2H-WS2 (P63/mmc): theory against experiment

### Lattice thermal conductivity at 300 K
| source | value | notes |
|---|---|---|
| Boltzmann equation in PET-MAD, on a structure that the potential relaxed and DFT didn't, by the Boltzmann equation in a learned potential | 95.94 W/(m K) | calculated |
| r2SCAN+D3(BJ) | 134.1 W/(m K) | calculated |
| r2SCAN+rVV10 | 133.8 W/(m K) | calculated |
| Boltzmann equation in the hybrid HSE06+D3, by the Boltzmann equation in HSE06 | 151 W/(m K) | calculated |
| rVV10 | 104.5 W/(m K) | calculated |
| rev-vdW-DF2 | 121 W/(m K) | calculated |
| PET-OMat-S+D3(BJ) (machine-learned potential) | 127.4 W/(m K) | calculated |
| PET-OMAD-S+D3(BJ) (machine-learned potential) | 128.3 W/(m K) | calculated |
| Boltzmann equation in r2SCAN+rVV10 | 134.8 W/(m K) | calculated |
| Boltzmann equation in r2SCAN+D4 | 134.9 W/(m K) | calculated |
| experiment | 53 W/(m K) | thermal conductivity, bilayer |

### Direct gap
| source | value | notes |
|---|---|---|
| rVV10 | 1.70 eV | calculated |
| LC-ωPBE | 6.07 eV | calculated |
| vdW-DF3-opt1 | 1.81 eV | calculated |
| HSE06@PBE | 2.29 eV | calculated |
| MS2 | 1.85 eV | calculated |
| LDA | 1.78 eV | calculated |
| rMGGAC | 2.07 eV | calculated |
| evGW@r2SCAN | 2.46 eV | calculated |
| GLLB-SC | 2.16 eV | calculated |
| PBEsol | 1.75 eV | calculated |
| GAM | 1.77 eV | calculated |
| HSE06 | 2.24 eV | calculated |
| mBEEF | 1.80 eV | calculated |
| GW (G0W0@r2SCAN) | 2.31 eV | calculated |
| experiment | 1.97 eV | smallest direct gap, roughly, as the A exciton's energy, at an unstated temperature, by spectroscopic ellipsometry, on exfoliated multilayer flakes |

### Formation energy
| source | value | notes |
|---|---|---|
| optB86b-vdW | -0.894 eV/atom | calculated |
| r2SCAN+rVV10 | -0.916 eV/atom | calculated |
| vdW-DF3-opt2 | -0.904 eV/atom | calculated |
| rev-vdW-DF2 | -0.966 eV/atom | calculated |
| r2SCAN+D4 | -0.921 eV/atom | calculated |
| r2SCAN | -0.907 eV/atom | calculated |
| LDA | -1.079 eV/atom | calculated |
| vdW-DF-cx | -1.031 eV/atom | calculated |
| experiment | -62 kcal/mol, or -0.896 eV/atom | formation enthalpy, 298 K |
| experiment | -259.41 kJ/mol, or -0.89619 eV/atom | formation enthalpy, 298 K |
| experiment | -259.4 kJ/mol, or -0.8962 eV/atom | formation enthalpy, hexagonal, 298 K |

### Lattice constant c
| source | value | notes |
|---|---|---|
| HSE06+D3 | 12.58 Å | calculated |
| r2SCAN+rVV10 | 12.48 Å | calculated |
| rev-vdW-DF2 | 12.4 Å | calculated |
| rVV10 | 12.48 Å | calculated |
| r2SCAN+D3(BJ) | 12.4 Å | calculated |
| experiment | 12.362 Å | tungstenite |
| experiment | 12.34 Å | single crystal, X-ray diffraction |

### Heat capacity at 300 K
| source | value | notes |
|---|---|---|
| r2SCAN+rVV10, quasi-harmonic to first order, at constant pressure, with the electrons' part, if any | 63.3 J/(K mol WS2) | calculated |
| r2SCAN+rVV10 | 63.3 J/(K mol WS2) | calculated |
| experiment | 15.188 cal/(mol K) | heat capacity, 298 K |
| experiment | 63.5 J/(mol K) | heat capacity, 298 K |
| experiment | 63.84 J/(mol K) | heat capacity, 298.15 K, evaluated compilation |

### Volume
| source | value | notes |
|---|---|---|
| r2SCAN+rVV10 | 18.12 Å³/atom | calculated |
| LDA | 17.08 Å³/atom | calculated |
| vdW-DF-C09 | 17.43 Å³/atom | calculated |
| r2SCAN+rVV10+SOC | 18.11 Å³/atom | calculated |
| r2SCAN+D4 | 18.22 Å³/atom | calculated |
| optB86b-vdW | 18.05 Å³/atom | calculated |
| optB88-vdW | 18.4 Å³/atom | calculated |
| SevenNet-l3i5+D3(BJ) (machine-learned potential) | 17.52 Å³/atom | calculated |
| vdW-DF-cx | 17.61 Å³/atom | calculated |
| r2SCAN | 19.1 Å³/atom | calculated |
| rev-vdW-DF2 | 17.99 Å³/atom | calculated |
| vdW-DF2 | 20.16 Å³/atom | calculated |
| BEEF-vdW | 19.57 Å³/atom | calculated |
| vdW-DF3-opt2 | 17.86 Å³/atom | calculated |
| experiment | 17.68 Å³/atom | diffraction |